r2SCAN gives AlGaN2(000-1) with a TaNi2 overlayer an interfacial energy σ of 1.13 J/m².
r2SCAN gives a substitutional Sn impurity at the Mg site (SnMg) in MgRhGa [P31m] (substitution level 1/9) an energy of substitution of 0.4 eV.
rVV10 gives CrMnSe4 [P2/m] an average DOS within approximately ±0.2 eV of the Fermi level of 0.385 states/eV per atom, a spin polarization near the Fermi level of 62.89 %, a polycrystalline shear modulus in the Voigt-Reuss-Hill approximation of 21.11 GPa, a Young's modulus (Voigt–Reuss–Hill average) of 54.86 GPa, a largest local magnetic moment (spin contribution) of 3.035 μ_B and a ν (Hill average) of 0.300.
r2SCAN predicts that HfRuRhZn [Pmmm] has an interband ε2 at 3 eV of 18 and an interband ε2 at 5 eV of 13.
revTPSS gives full-Heusler Ru2VGe a formation enthalpy of -0.4 eV per atom.
HSE06 gives CsNdCdTe3 [Cmcm] (remark: 4f levels left out) a computed band gap of 2.2 eV.
r2SCAN gives YHf2B6 [P6/mmm] a mass per unit volume of 8.92 g/cm^3, an energy relative to competing phases of 33 meV per atom, an E_coh of 6.90 eV per atom and a DOS(EF) of 0.16 per eV per atom.
When NiSeO4 (Cmcm) is measured, the density is 4.808 g/cm³ (NiSO4 type, 298 K, X-ray density, X-ray powder diffraction). r2SCAN+U predicts that NiSeO4 [Cmcm] has a mass per unit volume of 4.77 g/cm^3 and an energy relative to competing phases of -79 meV per atom.
r2SCAN+rVV10 with HSE06 band edges predicts that C-type Dy2O3(110) on cubic Y2O3(110) (remark: 4f levels left out) has a valence band offset Ev(Dy2O3) − Ev(Y2O3) of 0.131 eV and a conduction band offset Ec(Dy2O3) − Ec(Y2O3) of -0.0556 eV.
RS-DDH gives Sr2LuBiO6 [C2/m] a computed Eg (direct) of 4.356 eV.
r2SCAN gives Zr2AgIn [I4/mmm] a bulk modulus K of 98 GPa.
r2SCAN predicts that Zr2NiRuBi2 [I-42d] has an average LO phonon energy of 29 meV.
r2SCAN+U predicts that CaCr2(P2O7)2 [P1] has a Pugh ratio (K/G) of 1.56, a P-wave velocity VP of 7.10 km/s, a transverse sound velocity of 4.18 km/s, an average sound velocity of 4.63 km/s, a Debye temperature of 607 K and a minimum lattice thermal conductivity of 1.7 W/m·K.
SevenNet-l3i5 (machine-learned potential) predicts that K2NaHfOF5 [I4mm] (remark: without LO-TO splitting) has a highest phonon wavenumber at q = 0 (without LO–TO splitting) of 768 1/cm.
r2SCAN+U gives SrMnIrO6 [P312] an rms thermal displacement of O atoms parallel to c at 298 K of 0.096 angstrom and a u_rms,⊥c(O, 298 K) of 0.086 angstrom.
r2SCAN predicts that Y4CuSn8 [Pmm2] has a spectral width of the hyperbolic regime of 0.00 eV and a mean imaginary part of the interband dielectric function from 800 to 2500 nm of 39.
vdW-DF2 predicts that Sc2Rh5B2Si [P4/mbm] has an average DOS within approximately ±0.4 eV of the Fermi level of 0.289 states/eV per atom.
r2SCAN+SOC gives Mn2IrTe6 [P-31m] a μ_orb of Mn (spins ∥ [1 −1 0]) of 0.047 μ_B and a μ_orb of Ir (spins ∥ [1 −1 0]) of 0.027 μ_B.
r2SCAN gives CdBe2Se3 [Fdd2] (calculated at 300 K) a heat-carrier mean free path (median) of 210 nm, a median phonon group velocity (heat-carrying modes) of 2.3 km/s and a median phonon scattering time for heat-carrying modes of 71 ps.
r2SCAN+rVV10 gives C26H32Cl4N4O2Pt [P-1] an energy above hull (E_hull) of 245 meV per atom, an E_coh of 4.66 eV per atom, a mass per unit volume of 1.87 g/cm^3 and a ΔEf with SOC of -0.150 eV per atom.
Measurements on CaSi2O5 (P-1) find a formation enthalpy of -2483 kJ/mol, or -3.217 eV per atom (by high-temperature oxide melt calorimetry). vdW-DF2 gives titanite-type CaSi2O5 [C2/c] a formation enthalpy of -3.0 eV per atom.
GFN1-xTB (tight binding) predicts that Pd7Sb [Fm-3m] has a softest optical mode frequency at q = 0 (negative if unstable) of 71.02 1/cm.
r2SCAN+rVV10 gives amorphous Ge16Sb16Se68 (at.%) (remark: a learned potential made the glass) a vibrational specific heat (harmonic, T = 100 K) of 0.208 J g⁻¹ K⁻¹, a vibrational specific heat (harmonic, T = 150 K) of 0.246 J g⁻¹ K⁻¹, a vibrational specific heat (harmonic, T = 200 K) of 0.264 J g⁻¹ K⁻¹, a vibrational specific heat (harmonic, T = 250 K) of 0.274 J g⁻¹ K⁻¹, a vibrational specific heat (harmonic, T = 300 K) of 0.280 J g⁻¹ K⁻¹ and a vibrational specific heat (harmonic, T = 400 K) of 0.286 J g⁻¹ K⁻¹.
HSE06 predicts that Ru substituting for Rh in TaRhNiCu [I-4m2] (12.5% Ru) has an average DOS within approximately ±0.4 eV of the Fermi level of 0.357 states/eV per atom.
r2SCAN+D3(BJ) predicts that Bi3SbTe6 [Pm] has a computed band gap of 0.6 eV.
derived from HSE06, and from the study of self-trapping (r2SCAN, with the carrier's self-interaction removed), with any spin-orbit correction predicts that columbite CaNb2O6 has a computed Eg (incl. any SOC shift) − small electron polaron level depth of 3.98 eV.
PBEsol+DMFT predicts that Co4PdCu [P-6] (with the lattice vectors of Co4NiCu) has a largest long-lived d-shell local moment in the paramagnetic state of 0.981 μ_B, a max. instantaneous d moment of 1.640 μ_B and a mass enhancement m*/m of 2.441.
PBE0 gives W2SO5 [P4mm] an average volume per atom of 19 Å³ per atom.
r2SCAN gives Sc12Ni6Ga [Im-3] an interstitial electron count per f.u. of 1.06.
r2SCAN predicts that Sc3MgO [Cm] has a C46 of 3.6 GPa.
r2SCAN+rVV10 predicts that Fm-3m InTe(111) on Pmn21 Ag3AsS4(010) (remark: this method failed a lab check: work of separation) has a work of separation of 0.74 J/m².
r2SCAN gives Ni3Pt4Cu [Pmma] a mean atoms-in-molecules (AIM) charge on Ni of 0.44 e, a mean atoms-in-molecules (AIM) charge on Pt of -0.42 e and a mean atoms-in-molecules (AIM) charge on Cu of 0.39 e.